composition	conventional cell volume (experimental) [Å³]
OsSi (B2, Pm-3m, 2 atoms per cell)	25.93
YbNi2B2C (I4/mmm, Z = 2, diffraction)	129
Cs2NaGdF6 (Fm-3m, Z = 4, single crystal, 293 K, single-crystal X-ray diffraction)	759.8
Tb2Ti2O7 (Fd-3m, Z = 8, X-ray diffraction)	1048
NbInO4 (P2/c, 12 atoms per cell, diffraction)	143.5
KBePO4 (Pna21, 28 atoms per cell, diffraction)	350.4
MnGaGe (Cu2Sb type, P4/nmm, Z = 2)	92.58
Pu (ε, Im-3m, 2 atoms per cell, 763 K, X-ray diffraction)	48.07
LuH5Se2O8 (P212121, 64 atoms per cell, 293 K, diffraction)	719.7
Sr3NiRhO6 (K4CdCl6-derived rhombohedral, R-3c, hexagonal axes, Z = 6, ceramic, hexagonal setting, x-ray diffraction)	880.6
YPd2Si2 (I4/mmm, 10 atoms per cell, powder, X-ray diffraction)	168
FeS2 (pyrite, Pa-3, Z = 4)	158.8
LiTi2O4 (normal spinel, Fd-3m, Z = 8, powder x-ray diffraction)	593.4
HfFeCl6 (P-31c, 16 atoms per cell, diffraction)	401.5
SrHgO2 (P3221, 12 atoms per cell, diffraction)	241.6
FeTiO3 (ilmenite, R-3, hexagonal axes, Z = 6, 298 K, neutron diffraction)	317.9